{"formula": "Au₂CaGa₂", "sg": "I4/mmm", "xc": "r2SCAN", "average Bader volume of Ca [Å³]": 14.7, "average Bader volume of Au [Å³]": 25.8, "average Bader volume of Ga [Å³]": 17.9}
{"formula": "LaCo2AlC", "sg": "Cmcm", "xc": "r2SCAN", "average Bader volume of La [Å³]": 19.5, "average Bader volume of Co [Å³]": 17.0, "average Bader volume of Al [Å³]": 9.9, "average Bader volume of C [Å³]": 12.3}
{"formula": "Be₃Rh₄Si", "sg": "I4/mmm", "xc": "r2SCAN", "D_calc [g/cm^3]": 8.79, "energy above the convex hull of competing phases [meV/atom]": -8, "cohesive energy Ec [eV atom⁻¹]": 5.55, "N(EF) [per eV per atom]": 0.20}
{"formula": "lithium selenogallate", "sg": "P-4m2", "xc": "MGGAC", "remark": "doubtful", "mh* (harmonic average over directions) [mₑ]": 0.635}
{"formula": "ordered Sc₀.₁₂₅Al₀.₈₇₅N", "sg": "Cm", "xc": "HSE06", "mean atomic volume [Å³/atom]": 10.8}
{"formula": "GaAlN2", "sg": "Pmmn", "case": "-2% biaxial strain in the (100) plane", "xc": "vdW-DF-C09", "E_strained − E_unstrained [meV/atom]": 13.85, "average in-plane normal stress (+ tensile, − compressive) [GPa]": -12.70}
{"formula": "As₃B₂Ga₄Sb₃", "sg": "P3m1", "case": "(0001) in-plane biaxial strain of +1.5%", "xc": "HSE06", "E_strained − E_unstrained [meV/atom]": 4.436, "average in-plane normal stress (+ tensile, − compressive) [GPa]": 2.034}
{"formula": "V2SeS3", "sg": "Pm", "xc": "r2SCAN+rVV10", "E_exf per unit area [meV/Å²]": 23.5, "exfoliation energy per atom [meV/atom]": 74, "monolayer density of states at the Fermi level [per eV per atom]": 0.14, "valence–conduction band overlap in the monolayer [eV]": 0.24, "work function difference ΔΦ between the two faces of the monolayer [eV]": 0.19}
{"formula": "ordered GaP₀.₈As₀.₂", "sg": "I-4", "xc": "PBEsol", "orientationally averaged refractive index in the long-wavelength limit": 3.338}
{"formula": "chalcopyrite magnesium silicon nitride", "case": "ε_[110] = +4.5%, uniaxial", "experiment": "MgSiN2 (Pna21): smallest direct gap 6.35 eV (film, optical transmittance)", "xc": "GAM", "calculated direct band gap [eV]": 3.966}
{"formula": "BiNO₅Sr", "sg": "Cm", "xc": "r2SCAN", "remark": "signs depend on the cell's orientation", "lattice-mediated part of the Pockels coefficient r21 [pm/V]": -2.78, "lattice-mediated part of the Pockels coefficient r42 [pm/V]": 0.27, "lattice-mediated part of the Pockels coefficient r33 [pm/V]": -1.14, "lattice-mediated part of the Pockels coefficient r23 [pm/V]": -0.18, "lattice-mediated part of the Pockels coefficient r62 [pm/V]": -0.15, "lattice-mediated part of the Pockels coefficient r13 [pm/V]": 0.29}
{"formula": "Ag₂O₇V₂", "sg": "C2/m", "xc": "r2SCAN and HSE06", "largest ωLO among the polar modes [1/cm]": 989}
{"formula": "tetragonal strontium zirconium oxide", "sg": "I4/mcm", "case": "Fe-on-Zr substitution, growth conditions giving the lowest defect formation energy", "xc": "r2SCAN with HSE06 band edges", "remark": "further charges may be stable; The perfect crystal gains by a distortion that a defect or a carrier set off in another calculation, so it is probably unstable at 0 K, and these numbers are for the undistorted form", "E_form at the VBM (q = -1) [eV]": 2.96, "E_form at the VBM (q = -2) [eV]": 6.96, "E_form at the VBM (q = -3) [eV]": 12.39}
{"formula": "CaLu₂O₄", "sg": "Pnma", "xc": "r2SCAN", "phonon free energy at 50 K [meV/atom]": 55, "phonon free energy at 100 K [meV/atom]": 53, "phonon free energy at 200 K [meV/atom]": 41, "phonon free energy at 298 K [meV/atom]": 22, "phonon free energy at 600 K [meV/atom]": -77, "phonon free energy at 1000 K [meV/atom]": -265}
{"formula": "Y₃Zn₂Zr", "sg": "P4/mmm", "xc": "r2SCAN", "magnitude of e²qQ/h at the Zn site [MHz]": 2.78, "highest Zn NQR frequency [MHz]": 0.835}
{"formula": "kermesite (antimony oxysulfide)", "experiment": "refractive index 2.75 (kermesite, at 589 nm, anisotropic crystal)", "xc": "r2SCAN and r2SCAN+rVV10", "ε∞": 7.81, "ionic dielectric constant": 20.0, "n": 2.79, "birefringence δ": 0.458, "electronic zero-frequency reflectivity R(0)": 0.224, "αe [Å³ per formula unit]": 18.4}